First-principles data

Cu3TeF8 (space group C222), on the lattice of Ag3TeF8; DFT-r2SCAN; computed bandgap 0.00 eV
lithium yttrium arsenide Li3YAs2 (space group P-3m1); DFT-r2SCAN; modulus of elasticity in shear 50 GPa; Young modulus 116 GPa
Sc0.125Bi0.875VO4 (space group I41/amd), random alloy; DFT-r2SCAN; enthalpy of mixing 8.7 meV atom⁻¹; Ω (regular solution model) 0.476 eV per shared site; ρ 6.00 g/cm3; relative volume deviation from Vegard's law 0.1 %
P2Se5 (space group P21/c); rev-vdW-DF2; average volume per atom 25.8 Å3/atom [experiment: volume 26.97 Å³/atom (295 K, diffraction)]